[r²SCAN] orthorhombic YbMgSi in Pnma, #62: energy above the hull (EAH) = 13 meV/atom, E_coh per atom = 3.33 eV atom⁻¹, total DOS at the Fermi energy = 0.74 per eV per atom, γ_band = 5.22 mJ/(mol K²), mass density = 5.73 g/cm3, formation energy per atom including spin-orbit coupling = -0.535 eV atom⁻¹
[r2SCAN, harmonic] tetragonal CaPrCo4P4 in P4/mmm, #123: r2SCAN vibrational entropy at 298 K = 251 J/(mol K), r2SCAN wavenumber of the highest optical mode at Γ excluding the non-analytical term = 372 cm^-1, r2SCAN most negative phonon frequency (0 if no imaginary modes) = 0 cm^-1, minimum optical phonon frequency at q = 0 (r2SCAN, imaginary given as negative) = 102 cm^-1, average phonon frequency ⟨ω⟩ calculated with r2SCAN = 242 cm^-1, r2SCAN ZPE = 44.9 meV/atom
[r²SCAN] orthorhombic In2GaSn3 in Cmmm, #65: energy above the hull (EAH) = 154 meV/atom, E_coh per atom = 2.75 eV atom⁻¹, total DOS at the Fermi energy = 0.48 per eV per atom, γ_band = 6.84 mJ/(mol K²), mass density = 7.09 g/cm3, formation energy per atom including spin-orbit coupling = 0.157 eV atom⁻¹
[r²SCAN] tetragonal Tl2Ba2CaCu2O8 in I4/mmm, #139: energy above the hull (EAH) = 3 meV/atom, E_coh per atom = 4.43 eV atom⁻¹, total DOS at the Fermi energy = 0.09 per eV per atom, γ_band = 3.3 mJ/(mol K²), mass density = 7.33 g/cm3, formation energy per atom including spin-orbit coupling = -1.699 eV atom⁻¹; vs experiment: density = 7.46 g/cm³ (2212, theoretical density of ideal crystal)
[PBEsol+DMFT] MnGa4 in Im-3m: electronic specific heat coefficient Cel/T = 19.105 mJ/(mol K²); vs experiment: Sommerfeld coefficient = 9.15 mJ/(mol K²) (at low temperatures, by relaxation calorimetry, on several crystals glued together)
[r²SCAN] hexagonal Fe3InGe2 in P6/mmm, #191: energy above the hull (EAH) = 58 meV/atom, E_coh per atom = 4.02 eV atom⁻¹, total DOS at the Fermi energy = 0.35 per eV per atom, γ_band = 4.92 mJ/(mol K²), mass density = 7.61 g/cm3
[r²SCAN] Y6NiSe3S2 in C2/m: energy above the hull (EAH) = 0.0 meV/atom, E_coh per atom = 5.44 eV atom⁻¹, total DOS at the Fermi energy = 0.29 per eV per atom, γ_band = 8.3 mJ/(mol K²), mass density = 5.37 g/cm3
[r2SCAN+rVV10, harmonic, at constant volume] monoclinic P2H in C2/m, #12: harmonic heat capacity at 298 K by r2SCAN = 49.2 J/(mol K)
[r²SCAN] tetragonal Rh2AuAl in P4/mmm, #123: energy above the hull (EAH) = 89 meV/atom, E_coh per atom = 4.97 eV atom⁻¹, total DOS at the Fermi energy = 0.67 per eV per atom, γ_band = 6.28 mJ/(mol K²), mass density = 12.29 g/cm3, formation energy per atom including spin-orbit coupling = -0.499 eV atom⁻¹
[PBEsol+DMFT] Mo6Co7 mu phase, under 4.5 GPa pressure: electronic specific heat coefficient Cel/T = 54.35 mJ/(mol K²)
[PBEsol+DMFT] trigonal CsCrSO6 in P312, #149, at the lattice parameters of CsMoSO6: electronic specific heat coefficient Cel/T = 45.387 mJ/(mol K²)
[GGA-PBEsol] tetragonal La2AsSe in P4/mmm, #123: entropy at 298.15 K = 155.68 J/(mol K)
[r2SCAN+rVV10] Y6CrTe2 in P-62m: energy above the hull (EAH) = 44 meV/atom, E_coh per atom = 4.54 eV atom⁻¹, total DOS at the Fermi energy = 0.62 per eV per atom, γ_band = 13.14 mJ/(mol K²), mass density = 5.59 g/cm3, formation energy per atom including spin-orbit coupling = -0.670 eV atom⁻¹
[r²SCAN] monoclinic AgAuZn4 in C2/m, #12: energy above the hull (EAH) = 64 meV/atom, E_coh per atom = 2.10 eV atom⁻¹, total DOS at the Fermi energy = 0.21 per eV per atom, γ_band = 2.94 mJ/(mol K²), mass density = 10.37 g/cm3, formation energy per atom including spin-orbit coupling = -0.076 eV atom⁻¹
[PBEsol+DMFT] monoclinic Ni2CuSe6 in C2/m, #12: electronic specific heat coefficient Cel/T = 10.431 mJ/(mol K²)
[r²SCAN] rhombohedral CsPuO2 in R-3m, #166: energy above the hull (EAH) = 47 meV/atom, E_coh per atom = 5.04 eV atom⁻¹, total DOS at the Fermi energy = 0.11 per eV per atom, γ_band = 1.04 mJ/(mol K²), mass density = 8.54 g/cm3, formation energy per atom including spin-orbit coupling = -2.626 eV atom⁻¹
[PBEsol+DMFT] tetragonal ScFe2Ga4 in I4/mmm, #139, under 8 GPa pressure: electronic specific heat coefficient Cel/T = 87.08 mJ/(mol K²)
[r²SCAN] orthorhombic Y3ZnC in Pnma, #62: energy above the hull (EAH) = 13 meV/atom, E_coh per atom = 4.68 eV atom⁻¹, total DOS at the Fermi energy = 0.75 per eV per atom, γ_band = 8.85 mJ/(mol K²), mass density = 5.03 g/cm3
[r²SCAN] PdPt4Au2 in Cmmm: energy above the hull (EAH) = 67 meV/atom, E_coh per atom = 4.79 eV atom⁻¹, total DOS at the Fermi energy = 1.15 per eV per atom, γ_band = 18.97 mJ/(mol K²), mass density = 18.93 g/cm3, formation energy per atom including spin-orbit coupling = 0.015 eV atom⁻¹
[r2SCAN+U] monoclinic CaLaFeTiO6 in Pc, #7: Cv (T = 50 K) = 26 J/(mol K), Cv (T = 100 K) = 82 J/(mol K), Cv (T = 200 K) = 161 J/(mol K), Cv (T = 298 K) = 199 J/(mol K), Cv (T = 600 K) = 234 J/(mol K), Cv (T = 1000 K) = 244 J/(mol K)
[PET-OMAD-S (machine-learned potential)] tetragonal HfTiN2O in I4mm, #107: lowest ω_opt(Γ) (< 0 if imaginary) = 172.0 cm^-1, average linear CTE at room temperature = 1.059 ppm/K, mean Gruneisen parameter ⟨γ⟩ (300 K) = 0.261, CP(T = 300 K) = 92.45 J/(mol K), entropy at 298.15 K = 96.35 J/(mol K)
[r2SCAN+rVV10] hexagonal Cs3Nb2Cl9 in P63/mmc, #194: Cv (T = 50 K) = 140 J/(mol K), Cv (T = 100 K) = 237 J/(mol K), Cv (T = 200 K) = 309 J/(mol K), Cv (T = 298 K) = 329 J/(mol K), Cv (T = 600 K) = 344 J/(mol K), Cv (T = 1000 K) = 347 J/(mol K)
[r²SCAN] BaNiCuGa in R3m: energy above the hull (EAH) = 11 meV/atom, E_coh per atom = 3.63 eV atom⁻¹, total DOS at the Fermi energy = 0.71 per eV per atom, γ_band = 6.68 mJ/(mol K²), mass density = 6.32 g/cm3
[PBEsol+DMFT] WMoO4 in Cmmm, -0.75% uniaxial strain along [001]: electronic specific heat coefficient Cel/T = 4.962 mJ/(mol K²)